Benchmark for wurtzite GaN

Heat capacity at 300 K: calculated: PBEsol 35.64 J/(K mol GaN); r2SCAN 35.14 J/(K mol GaN); PET-OMAD-S (machine-learned potential) 35.98 J/(K mol GaN) | expt.: 35.16 J/(mol K) (heat capacity, 300 K, handbook value); 35.4 J/(mol K) (heat capacity, single crystal, 298 K, DSC); 35.3 J/(mol K) (heat capacity, wurtzite, 300 K); 36 J/(mol K) (heat capacity)
C11: calculated: CHGNet 0.3.0 (machine-learned potential) 320.4 GPa; PBEsol 345.9 GPa; rVV10 317 GPa; r2SCAN0 392 GPa; PBE0 369 GPa; OFR2 342 GPa; GFN1-xTB (tight binding) 175.6 GPa; vdW-DF2 291 GPa; r2SCAN 362.9 GPa; optB86b-vdW 333 GPa; LDA 360.3 GPa; PBE 323.4 GPa; HSE06 366.9 GPa; BEEF-vdW 317 GPa | expt.: 390 GPa (wurtzite); 374 GPa (wurtzite); 377 GPa (wurtzite, single crystal, 300 K, ultrasound resonance); 373 GPa (wurtzite, single crystal, GaN substrate)
C44: calculated: r2SCAN 97.94 GPa; MS2 90.8 GPa; GFN1-xTB (tight binding) 42.48 GPa; BLYP 90.3 GPa; vdW-DF2 84.8 GPa; revPBE 87.6 GPa; LDA 94.63 GPa; MACE-MPA-0+D3(BJ) (machine-learned potential) 81.74 GPa; r2SCAN+D3(BJ) 98.19 GPa; CHGNet 0.3.0 (machine-learned potential) 63.67 GPa; PBE 89.22 GPa; HSE06 100 GPa; PBEsol 91.49 GPa; PET-OMAD-S (machine-learned potential) 87.39 GPa | expt.: 105 GPa (wurtzite, single crystal, bulk); 101 GPa (wurtzite); 103 GPa (wurtzite)